At the r2SCAN level, PtMg2Ge [P6_3/mmc, #194] shows an absorptive part ε_2 of the interband dielectric function averaged from 800 to 2500 nm of 17.
At the r2SCAN level, RhNi12Ge3 [P4/mmm, #123] shows a magnetization M of 0.32 μB per atom.
At the r2SCAN level, Al4Fe3Mn [P4/mmm, #123] (remark: metallic, and in good metals electrons carry most of the heat) shows a Pugh's ductility index (B/G) of 1.82, a longitudinal elastic wave velocity (v_l) of 6.55 km s⁻¹, a transverse sound velocity of 3.69 km s⁻¹, an average elastic wave velocity v_m of 4.10 km s⁻¹, a T_Debye of 519 K and a κ_L,min of 1.4 W m⁻¹ K⁻¹.
According to r2SCAN+rVV10, the TeO2 (101) [P4_12_12]/SrMg2Bi2 (10-11) [P-3m1] interface has an interfacial work of separation of 0.918 J m⁻², a closest atomic contact across the interface of 1.96 Å and an interface dipole barrier of 0.0221 eV.
According to rVV10, C5H5BrClN [Pca2_1, #29] (at 1.5 gigapascals) (remark: without LO-TO splitting) has a highest-frequency Γ mode without LO–TO splitting of 3162 cm-1.
According to r2SCAN+rVV10, TlBr5 [Cm, #8] has an electron mass 5° off the c-axis of 0.53 m₀, a conduction-band effective mass along b of 4.6 m₀ and an effective mass of electrons at an angle of 5° to the normal of the (100) plane of 8.8 m₀.
According to r2SCAN, A15 V3Ge [Pm-3n, #223] (+3% strain applied along the [110] axis) has a density of 6.982 g/cm3, a mean nearest-neighbor separation of 2.429 Å, a smallest first-neighbour distance of germanium of 2.642 Å, a longest Ge–neighbour distance in the first coordination sphere of 2.673 Å and a mean transverse normal strain of -0.997 %.
According to PBEsol, TiNb2Si2 [P4/mbm] has an enthalpy of formation of -0.83 eV per atom.
According to r2SCAN, Sr3MgTa2O9 [P-3m1] (remark: has imaginary modes) has a softest phonon mode frequency (negative if unstable) of -132 cm-1, a highest lattice vibrational frequency of 884 cm-1 and a highest zone-center longitudinal optical phonon frequency of 880 cm-1.
At the r2SCAN+rVV10 with HSE06 band edges level, a substitutional Mn impurity at the Zn site in ZnBr2 (zinc(II) bromide) [I4_1/acd, #142] (at the chemical potential limit most favorable to the defect) (remark: further charges may be stable) shows a charge-state -1 formation energy (E_F at the VB maximum) of 4.64 eV and a charge-state -2 formation energy (E_F at the VB maximum) of 9.02 eV.
At the r2SCAN+U level, pyrochlore Mn2Lu2O7 (remark: without LO-TO splitting) shows a highest-frequency Γ mode without LO–TO splitting of 728 cm-1. Experimentally, it has a highest zone-centre phonon of 598 cm⁻¹ (powder, Raman).
According to r2SCAN+U, NiBa4SbO8 [Cmmm, #65] has an elastic constant C44 of 39.7 GPa, an elastic constant C55 of 11.6 GPa and an elastic constant C66 of 38.9 GPa.
According to HSE06, a substitutional Si impurity at the Al site next to a substitutional Mg impurity at the Al site in corundum (aluminum(III) oxide) (remark: some electrons of Mg_Al–Si_Al(-4) may be the host's own; shallow levels aren't counted) has a q_min (most negative stable charge) of -4 e.
At the HSE06 level, Zn3CdTe4 [Pmm2, #25] shows a highest zone-center phonon frequency of the computed cell of 182.1 cm-1.
According to r2SCAN, W2BaTeO9 [P2_1, #4] has an elastic constant C11 of 87.5 GPa, an elastic constant C12 of 41.0 GPa, an elastic constant C13 of 31.7 GPa, an elastic constant C22 of 142 GPa, an elastic constant C23 of 50.3 GPa and an elastic constant C33 of 118 GPa.
According to HSE06, maleevite (BaSi2B2O8) has a theoretical minimum vertical gap between the valence and conduction bands of 7.55 eV and a theoretical electronic band gap E_g with SOC included of 7.53 eV.
At the r2SCAN+U level, CoAg3F6 [P2_1/c, #14] (remark: without LO-TO splitting) shows a highest-frequency Γ mode without LO–TO splitting of 488 cm-1.
According to r2SCAN, SrPdPt2O6 [Cmmm] has a mean vibrational wavenumber of the Sr sublattice of 158 cm-1, a mean vibrational wavenumber of the Pd sublattice of 196 cm-1, a mean vibrational wavenumber of the Pt sublattice of 193 cm-1 and a mean vibrational wavenumber of the O sublattice of 495 cm-1.
At the r2SCAN level, Be3AgCu5V [P4mm, #99] shows a density of 7.47 g/cm3, a ΔE vs. competing phases of 71 meV/atom, an atomisation energy per atom of 3.87 eV per atom and a DOS(E_F) of 0.28 per eV per atom.
At the r2SCAN+rVV10 level, 1L-WS2/1T-TaSe2 shows a work of separation without relaxation of 0.297 J m⁻², an out-of-plane spacing between the 2D layer and the electrode of 3.36 Å and a WF of the contact of 4.83 eV.
At the r2SCAN+SOC level, electrons in Nb2O5 [C2] shows a maximum PF/τ at 300 K of 10 ×10¹⁰ W/(m K² s), a maximum PF/τ at 600 K of 30 ×10¹⁰ W/(m K² s) and a maximum PF/τ at 900 K of 48 ×10¹⁰ W/(m K² s).
At the r2SCAN+U level, SrMnGe2O6 [C2/c] shows an elastic shear modulus of 49 GPa and a Young's modulus (Y) of 126 GPa.
At the r2SCAN+rVV10 level, YScSb [I4/mmm] shows a perceptual lightness L* of 63, a CIE a* of 4, a CIELAB b* (+ yellow, − blue) of -8 and a C*_ab of 9.
At the r2SCAN level, InSc3S [Pm-3m, #221] shows an average QTAIM atomic volume of Sc of 13.6 Å3, an average QTAIM atomic volume of In of 44.7 Å3 and an average QTAIM atomic volume of S of 25.3 Å3.
At the r2SCAN+SOC level, MnN2F2 [C2/m, #12] shows a MAE per unit volume of 0.0005 MJ/m³, a magnetic anisotropy ΔE of 0.0002 meV per magnetic atom and a spin magnetization of 0.80 T.
At the r2SCAN level, In5Pt3Sr2 [Cmc2_1, #36] shows an elastic constant C11 of 117 GPa, an elastic constant C12 of 67.5 GPa, an elastic constant C13 of 63.8 GPa, an elastic constant C22 of 118 GPa, an elastic constant C23 of 55.2 GPa and an elastic constant C33 of 95.2 GPa.
According to PBEsol, a (111)-oriented Ga2HfMg surface [P4/mmm, #123] has a surface formation energy of 1.21 J m⁻².
According to r2SCAN, AlInZr [I4_1/amd, #141] has a ρλ along the worst axis of 35.9 ×10⁻¹⁶ Ω m².
According to r2SCAN+SOC, electrons in chalcopyrite CuGaTe2 [I-42d] (remark: The undoped crystal's own electrons and holes change the coefficient by 10 μV/K or more up to 10¹⁸ per cm³ at 900 K, and the second set's often at heavier doping and lower temperature too. Those values hang on the gap, and on giving electrons and holes the same relaxation time. r2SCAN usually makes a gap too narrow. HSE06 gives these bands a gap of 1.18 eV) has a Seebeck coefficient S at T = 600 K and doping concentration 1e+18 cm⁻³ of -472 uV/K, a Seebeck coefficient S at T = 600 K and doping concentration 1e+19 cm⁻³ of -302 uV/K, a Seebeck coefficient S at T = 600 K and doping concentration 1e+20 cm⁻³ of -176 uV/K and a Seebeck coefficient S at T = 600 K and doping concentration 1e+21 cm⁻³ of -78 uV/K.
According to r2SCAN, Ce2LiNaS4 [Imma, #74] has an energy above hull (E_hull) of 35 meV/atom, an atomisation energy per atom of 4.86 eV per atom and a density of 3.77 g/cm3.
At the PET-OMAD-S (machine-learned potential) level, orthorhombic SnTi3 shows a V/N of 17.3 A^3/atom.
According to r2SCAN, alpha-quartz GeO2 [P3121] has an elastic constant C11 of 62.7 GPa, an elastic constant C12 of 23.6 GPa, an elastic constant C13 of 25.3 GPa, an elastic constant C33 of 112 GPa, an elastic constant C44 of 34.6 GPa and an elastic constant C14 of -0.2 GPa. Experimentally, GeO2 (P3121) has a C11 of 68.1 GPa (single crystal, Brillouin scattering), a C12 of 22 GPa (single crystal, Brillouin scattering), a C13 of 32 GPa (single crystal, Brillouin scattering), a C33 of 118 GPa (single crystal, Brillouin scattering) and a C44 of 37 GPa (single crystal, Brillouin scattering).